## Sr3SiO5 (P4/ncc, Z = 4, diffraction)
Measured results
volume of the unit cell: 520 Å³, or 14.45 Å³ per atom

## PbS (cubic, Fm-3m, 8 atoms per cell, 299 K)
Measured results
volume of the unit cell: 209.2 Å³, or 26.15 Å³ per atom

## K2ZrSi3O9 (P3, Z = 2, diffraction)
Measured results
volume of the unit cell: 422.8 Å³, or 14.09 Å³ per atom

## MgB2H6O7 (P42, Z = 4, diffraction)
Measured results
volume of the unit cell: 474.8 Å³, or 7.42 Å³ per atom

## ZrZn2 (MgCu2 type, Fd-3m, 24 atoms per cell)
Measured results
volume of the unit cell: 402.1 Å³, or 16.75 Å³ per atom

## LaBRh3 (Pm-3m, Z = 1, diffraction)
Measured results
volume of the unit cell: 76.33 Å³, or 15.27 Å³ per atom

## K5YCo2N12O24 (Pn-3, Z = 2, diffraction)
Measured results
volume of the unit cell: 1106 Å³, or 12.56 Å³ per atom

## LiAs (P21/c, 16 atoms per cell, diffraction)
Measured results
volume of the unit cell: 288.2 Å³, or 18.01 Å³ per atom

## Ni5As2 (hexagonal, P63cm, 42 atoms per cell)
Measured results
volume of the unit cell: 503 Å³, or 11.98 Å³ per atom

## LaF3 (P-3c1, 24 atoms per cell, diffraction)
Measured results
volume of the unit cell: 329.8 Å³, or 13.74 Å³ per atom

## H2C2O (P-1, 20 atoms per cell, 226 K, diffraction)
Measured results
volume of the unit cell: 215.3 Å³, or 10.77 Å³ per atom

## TiB2 (AlB2 type (C32), P6/mmm, 3 atoms per cell, X-ray diffraction)
Measured results
volume of the unit cell: 25.48 Å³, or 8.49 Å³ per atom